DFT results

When RbLaCuO3 in C2/m is calculated with r²SCAN, the mean-field transition temperature T_MF is 447 K, the Weiss temperature θ_W is -337 K, the bandwidth of the spin-wave dispersion is 457 meV and the maximum magnon velocity is 270 km s⁻¹.

We ran r2SCAN+U+rVV10 on tetragonal MoF4 (molybdenum tetrafluoride) in P42/mnm and found that its mean-field transition temperature T_MF is 132 K, its Weiss temperature θ_W is -135 K, its bandwidth of the spin-wave dispersion is 34 meV, its maximum magnon velocity is 20 km s⁻¹ and its lowest magnon propagation speed is 0.83 km s⁻¹.

When monoclinic CoLa2O6Sn in C2/m is calculated with r2SCAN+U, the mean-field transition temperature T_MF is 19 K and the Weiss temperature θ_W is -30 K.

When tetragonal CaCoPZn in P4/nmm is calculated with r²SCAN, the mean-field transition temperature T_MF is 148 K, the Weiss temperature θ_W is 148 K and the bandwidth of the spin-wave dispersion is 227 meV.

When monoclinic Mn2O6Pd in C2/m is calculated with r2SCAN+U+rVV10, the mean-field transition temperature T_MF is 112 K, the bandwidth of the spin-wave dispersion is 28 meV and the maximum magnon velocity is 2.7 km s⁻¹.

We ran r²SCAN on orthorhombic Co2In3Y3 in Amm2 and found that its mean-field transition temperature T_MF is 491 K and its Weiss temperature θ_W is 341 K.

We ran r2SCAN+U on BaMo(PO4)2 in C2/m and found that its mean-field transition temperature T_MF is 26 K, its Weiss temperature θ_W is -28 K, its bandwidth of the spin-wave dispersion is 6.9 meV and its maximum magnon velocity is 5.4 km s⁻¹. When it is measured, the Curie-Weiss temperature is -111 K (give or take 11, from the magnetic susceptibility, on a polycrystal).